## tetragonal Ga3MoTi4 in I4/mmm, no. 139
r2SCAN meta-GGA results
single-crystal elastic constant C11: 245 GPa
single-crystal elastic constant C12: 50.6 GPa
single-crystal elastic constant C13: 132 GPa
single-crystal elastic constant C33: 173 GPa
single-crystal elastic constant C44: 99.5 GPa
single-crystal elastic constant C66: 16.5 GPa

## CoNi2AgN in P4/mmm
r2SCAN + SOC results
Co orbital moment for magnetization along the c axis: 0.125 Bohr magnetons
Ni orbital moment for magnetization along the c axis: 0.041 Bohr magnetons
Ag orbital moment for magnetization along the c axis: -0.002 Bohr magnetons
N orbital moment for magnetization along the c axis: -0.001 Bohr magnetons
local orbital moment on Co for spin quantisation along the a axis: 0.041 Bohr magnetons
local orbital moment on Ni for spin quantisation along the a axis: 0.031 Bohr magnetons

## zirconium tritelluride (001)/neodymium oxyselenide (01-11) interface
r2SCAN+rVV10 results
remark: this method failed a lab check: work of separation
work of separation: 0.45 J m-2

## monoclinic C10H8CaO11Zn in P2/c, no. 13
r2SCAN meta-GGA results
band gap E_g neglecting spin-orbit coupling (r2SCAN): 3.06 eV

## trigonal ordered Cs0.5Rb0.5Br in P-3m1, no. 164, m/n superlattice, m = 2, n = 2
r2SCAN meta-GGA results
mean high-frequency relative permittivity: 2.445
mean long-wavelength refractive index: 1.564
birefringence (n_e − n_o): 0.031

## tetragonal Co5V2Ta in I4/mmm, no. 139
r2SCAN meta-GGA results
mean atoms-in-molecules (AIM) basin volume for Ta: 13.5 Å^3
mean atoms-in-molecules (AIM) basin volume for V: 9.9 Å^3
mean atoms-in-molecules (AIM) basin volume for Co: 13.0 Å^3

## orthorhombic BaTlO2Br in Cmcm, no. 63
r2SCAN meta-GGA results
occupation n_4p per Br atom: 5.4
centroid of the occupied Br 4p PDOS (E_VBM = 0): -2.42 eV
occupation n_2p per O atom: 5.1
centroid of the occupied O 2p PDOS (E_VBM = 0): -1.17 eV

## cubic WHfBaKO6 in F-43m, no. 216
r2SCAN+rVV10 results
net magnetic moment μ: 0.0 μB/atom

## tetragonal Ru2LaAs2 in I4/mmm, no. 139
r2SCAN meta-GGA results
imaginary part of the interband dielectric function at 0.5 eV: 18
imaginary part of the interband dielectric function at 0.75 eV: 17
imaginary part of the interband dielectric function at 1 eV: 15
imaginary part of the interband dielectric function at 1.25 eV: 13
imaginary part of the interband dielectric function at 1.5 eV: 15
imaginary part of the interband dielectric function at 2 eV: 15

## Li3AuO3 in P42/mnm
r2SCAN meta-GGA results
electron Fröhlich coupling constant: 3.28
binding energy of the electron polaron: 181 meV
polaron mass for electrons: 3.3 mₑ
Fröhlich polaron coupling constant for holes: 3.81
hole polaron binding energy: 212 meV
average energy of the polar longitudinal-optic modes: 52 meV

## triclinic V3Fe2CuO12 in P-1, no. 2
r2SCAN+U results
single-crystal elastic constant C24: 9.3 GPa
single-crystal elastic constant C25: 2.2 GPa
single-crystal elastic constant C26: -4.8 GPa
single-crystal elastic constant C34: 4.9 GPa
single-crystal elastic constant C35: 3.8 GPa
single-crystal elastic constant C36: -4.0 GPa

## tetragonal Ga5V2 in P4/mbm, no. 127
revTPSS results
formation enthalpy: -0.3 eV/atom
measured: formation enthalpy -116 kJ/mol (powder, 298 K, direct synthesis calorimetry)

## ilmenite NbLiO3
r2SCANh, of the electrons alone, at long wavelengths results
Δn: 0.361
refractive index (RI): 1.997
measured: NbLiO3 (R3c): size of the birefringence 0.09 (single crystal, at 589 nm), refractive index 2.272 (single crystal, at 700 nm)

## Al3GaSi2O10 in Pnn2
r2SCAN+rVV10 results
theoretical minimum direct band gap: 5.163 eV

## Ruddlesden-Popper FeSr2O4, up-up-down-down magnetic structure
LDA+U results
net magnetic moment μ: 0.0 μB/atom

## kappa-Mo4Zr9O3
r2SCAN meta-GGA results
mean ε2 over 800–2500 nm (interband only, no Drude term): 45